Within rVV10, C₂HCl₅ in Pnma, orthorhombic is found to have a volume of 20.6 Å³/atom.

Within HSE06 hybrid DFT, ErMn2O5 in Pbam (remark: 4f levels left out) is found to have a theoretical band gap of 3.06 eV.

A neutral P interstitial in Al8P5Sb3 in Amm2 (32-atom cell, from the pure elements) was studied in rSCAN (remark: doubtful: it includes the strain energy of another functional's geometry), where its defect formation energy equals 2.69 eV.

Within r²SCAN+U+rVV10, Mn₃F₈·12H₂O in P1̄, triclinic is found to have a bulk modulus of 30 GPa.

A small electron polaron in C₁₅H₁₀Cl₂O in P1̄, triclinic was studied in r²SCAN+rVV10 (remark: no self-trapped carrier was found), where its trapping energy equals 0.00 eV.

Within r²SCAN+rVV10, C₂₈H₂₂CuN₈O₆(101) in P1̄, triclinic (terminated by H (out of CuH₆O₂) over H (out of H₂O), CH (out of C₂H₃), CN (out of C₂N), N, C₂H (out of C₃H₂), a half-occupied layer of C, CH, a half-occupied layer of C, N, CH (out of C₃H₂), C₂N, C (out of C₂N), CH₂ (out of C₂H₃), C, CO, HO (out of H₂O), CuH₅O₂ (out of CuH₆O₂) and H₂O, from the bulk band edges) is found to have a surface electron affinity of 2.99 eV.

A neutral vacant calcium site in calcium titanium oxide CaTi₅O₁₁ in Pnma, orthorhombic (Ca-rich conditions) was studied in r2SCAN meta-GGA, where its defect formation energy equals 9.53 eV.

the rubidium potassium copper fluoride Rb₄KCu₃F₁₂ in I4/mmm, tetragonal was studied in r2SCAN meta-GGA, where its energy above hull equals 6 meV/atom, its cohesive energy equals 3.78 eV/atom and its density equals 4.37 g/cm³.

1T-chromium ditelluride was studied in r²SCAN+rVV10, where its magnetisation equals 0.38 T and its spin polarisation at Fermi level equals 29 %. In the lab, it shows a saturation moment per atom of 0.5667 μB.

Within r²SCAN+U, the copper cobalt oxide Cu₂Co₃O₈ in P1̄, triclinic is found to have an elastic constant (C24) of -15.9 GPa, an elastic constant (C25) of -4.2 GPa, an elastic constant (C26) of 6.5 GPa, an elastic constant (C34) of -7.5 GPa, an elastic constant (C35) of -9.8 GPa and an elastic constant (C36) of -3.1 GPa.

Within r²SCAN+rVV10 with HSE06 band edges, F on Te's site in SnGeTe2 in R3m (site 3a at 0 0 0.78, in the growth that favours it most) (remark: further charges may be stable) is found to have a formation energy with Fermi level at valence band top (charge +1) of 1.22 eV and a formation energy with Fermi level at valence band top (charge -1) of 1.33 eV.

Neutral antisite rhodium on the aluminum sublattice in Hf-Rh-Cu-Al compound Hf₃RhCu₂Al₃ in P31m, trigonal (54-atom simulation cell) was studied in HSE06 hybrid DFT, where its density of states within about 0.4 eV of the Fermi level equals 0.505 states/eV per atom.

Within r2SCAN meta-GGA, the strontium zirconium fluoride Sr₃ZrF₁₀ in Cmcm, orthorhombic is found to have a hole mass (along c) of 7.4 m_e, a hole mass (along b) of 9.0 m_e and a hole mass (along a) of 31 m_e.

Within r2SCAN meta-GGA, the barium palladium oxide Ba₄Pd₃O₉ in P1, triclinic is found to have a volume of 15.6 Å³/atom.

the scandium magnesium indium carbide Sc₂MgInC in P4/mmm, tetragonal was studied in r2SCAN meta-GGA, where its elastic constant (C11) equals 200 GPa, its elastic constant (C12) equals 47.5 GPa, its elastic constant (C13) equals 48.9 GPa, its elastic constant (C33) equals 144 GPa, its elastic constant (C44) equals 68.5 GPa and its elastic constant (C66) equals 67.9 GPa.

Within HSE06 hybrid DFT, the actinium gallium rhodium oxide Ac₃Ga₂RhO₉ in P3̄m1, trigonal is found to have a theoretical least direct gap of 3.20 eV, a theoretical band gap with spin-orbit coupling of 3.18 eV and a theoretical least direct gap with spin-orbit coupling of 3.18 eV.